DFT results

Calculations on orthorhombic MnCo<sub>2</sub>Ga<sub>8</sub> (space group Cmmm, orthorhombic) with r2SCAN meta-GGA yield a volume of 16 Å3/atom.

Calculations on monoclinic GaBr<sub>3</sub> (space group P2<sub>1</sub>/c, monoclinic) with r2SCAN+rVV10 yield an avg. Bader charge (Ga) of 1.39 e and an avg. Bader charge (Br) of -0.46 e.

Calculations on rhombohedral CrMo<sub>4</sub> (space group R-3m, rhombohedral) with GGA-PBEsol yield an elastic modulus C<sub>33</sub> of 410.6 GPa, an elastic modulus C<sub>44</sub> of 136.6 GPa, a Hill-averaged Poisson ratio of 0.308, a longitudinal sound velocity v<sub>l</sub> (polycrystalline) of 6.631 km/s, a transverse elastic wave velocity in the polycrystal of 3.491 km/s and a Θ<sub>D</sub> (elastic) of 475.8 K.

With r2SCAN+rVV10 shifted to the HSE06 gap, we obtain for K2ZnCl4 (space group Pna21) a RI (long-wavelength limit) of 1.63, a high-frequency dielectric constant ε<sub>∞</sub> of 2.65, a 589 nm refractive index of 1.65, a Δn (long-wavelength limit) of 0.023, an optical anisotropy Δn (589 nm) of 0.024 and an Abbe number V<sub>d</sub> of 48.

With r2SCAN meta-GGA, we obtain for Bi2Cu5B4O14 (space group P-1) an energy above the convex hull of 28 meV atom⁻¹, an atomisation energy per atom of 5.14 eV/atom, a density of 5.58 g/cc and a ΔH<sub>f</sub> (incl. SOC) of -1.568 eV/atom.

Calculations on triclinic Ca<sub>2</sub>PbSi<sub>3</sub>O<sub>9</sub> (space group P-1, triclinic) (at 300 kelvin) with r2SCAN meta-GGA yield a force from third-order IFCs as % of that from second-order IFCs at classical thermal displacements of 14, a 4ph percentage of the scattering rate of heat-carrying modes of 9 and a percentage of lattice thermal conductivity from wave-like tunnelling of 21.

With r2SCAN with spin–orbit coupling, we obtain for holes in phenacite-type Li<sub>2</sub>MoO<sub>4</sub> (remark: The holes are so heavy that they may hop rather than move in bands, which the calculation assumes) a thermopower S with 1e+18 carriers/cm³ at 600 K of 802 uV/K, a thermopower S with 1e+19 carriers/cm³ at 600 K of 603 uV/K, a thermopower S with 1e+20 carriers/cm³ at 600 K of 404 uV/K and a thermopower S with 1e+21 carriers/cm³ at 600 K of 204 uV/K.

Calculations on triclinic NbOIBr (space group P1, triclinic) with r2SCAN+D3(BJ) yield a Γ-point frequency of the computational cell's topmost phonon branch of 500.8 cm-1 and a NbOBr<sub>2</sub>–NbOI<sub>2</sub> mixing energy (C2 endmembers as reference) of 5.324 meV atom⁻¹.

With r2SCAN with spin–orbit coupling, we obtain for holes in monoclinic Sn<sub>2</sub>Nb<sub>2</sub>O<sub>7</sub> (space group C2/m, monoclinic) a maximum PF/τ at 300 K of 6.6 ×10¹⁰ W/(m K² s), a maximum PF/τ at 600 K of 17 ×10¹⁰ W/(m K² s) and a maximum PF/τ at 900 K of 30 ×10¹⁰ W/(m K² s).

With r2SCAN meta-GGA, we obtain for orthorhombic Pt<sub>2</sub>CuZn (space group Cmmm, orthorhombic) (remark: metallic, and in good metals electrons carry most of the heat) an electronic thermal conductivity from the Wiedemann–Franz law at 300 K of 180 W/(m·K), a K/μ of 3.08, a longitudinal wave speed c<sub>L</sub> of 4.35 km/s, a transverse acoustic velocity of 2.07 km/s, an average acoustic velocity of 2.33 km/s, a T<sub>D</sub> of 289 K and a κ<sub>ph</sub>,min of 0.82 W/(m·K).

With PET-OMat-S (machine-learned potential), we obtain for rhombohedral V<sub>2</sub>Se<sub>3</sub> (space group R-3, rhombohedral) a volume of 19 Å3/atom.

With HSE06 hybrid DFT, we obtain for the (10-1) facet of monoclinic LiBrO<sub>4</sub>·H<sub>2</sub>O (space group C2/c, monoclinic) (top layer O, then BrO<sub>2</sub>H, from the bulk band edges) a surface EA of 4.2 eV.

In experiments on Cr2O3 (corundum, R-3c), the smallest direct gap is 3.2 eV (film, 300 K, UV-Vis-IR absorption). With r2SCAN meta-GGA, we obtain for rhombohedral Cr<sub>2</sub>O<sub>3</sub> (space group R-3c, rhombohedral) a calculated E<sub>g</sub> (direct) of 2.66 eV.

Calculations on orthorhombic Rb<sub>2</sub>CdOF<sub>2</sub> (space group Immm, orthorhombic) with HSE06 hybrid DFT yield a calculated E<sub>g</sub> (direct) of 3.45 eV and a calculated energy gap including spin-orbit interaction of 2.66 eV.

Calculations on Ag3UI2Br6 (space group C2/m) with r2SCAN+U yield an electron effective mass m* of 9.80 mₑ.

With r2SCAN+rVV10, we obtain for orthorhombic Eu<sub>5</sub>Sn<sub>2</sub>As<sub>6</sub> (space group Pbam, orthorhombic) a density of states at the Fermi level of 0.22 per eV per atom.